Calculations on ZnRu3 in Pmmm, orthorhombic with DFT (r2SCAN) yield a V/N of 13.5 Å³/atom.

With DFT (r2SCAN), we obtain for InCuRhSr in R3m, rhombohedral a V/N of 23.5 Å³/atom.

With DFT (r2SCAN), we obtain for Cr2GaC in R-3m a V/N of 11.9 Å³/atom.

Calculations on Lu in P63/mmc (+1.5% uniaxial strain along [11-20]) with vdW-DF2 yield a V/N of 30.3 Å³/atom. Experiment gives unstrained Lu (P63/mmc) a volume of 29.50 Å³/atom (diffraction).

Calculations on Zr2Be2C3 in R-3m with DFT (r2SCAN) yield a V/N of 10.5 Å³/atom.

Calculations on Zn3Co2Sb4 in P-1, triclinic with r2SCAN+rVV10 yield a V/N of 18.4 Å³/atom.

Calculations on 2H-Au with optB88-vdW yield a V/N of 18.0 Å³/atom. When it is measured, the volume is 17.77 Å³/atom (diffraction).

With DFT (r2SCAN), we obtain for RuCu3Si3 in P-1 a V/N of 12.8 Å³/atom.

With DFT (r2SCAN), we obtain for In2CuGeO6 in P21/c, monoclinic a V/N of 10.9 Å³/atom.

Calculations on Bi2SnS5 in P21/m with r2SCAN+rVV10 yield a V/N of 26.9 Å³/atom.

Calculations on Pu3LiCs4O12 in I4/m, tetragonal with r2SCAN+U yield a V/N of 17.1 Å³/atom.

Calculations on SrNi6In6 in Immm with DFT (r2SCAN) yield a V/N of 16.8 Å³/atom.

Calculations on WMo4 in P-1, triclinic with PET-OMat-S (machine-learned potential) yield a V/N of 15.9 Å³/atom.

With DFT (r2SCAN), we obtain for RhBa5 in Pmma, orthorhombic a V/N of 50.9 Å³/atom.

Calculations on CuHo2S in Cmcm, orthorhombic with hybrid DFT (HSE06) yield a V/N of 21.1 Å³/atom.

Calculations on Al2PSb in P3m1, trigonal (-1.5% [11-20] uniaxial strain) with DFT (PBEsol) yield a V/N of 24.4 Å³/atom.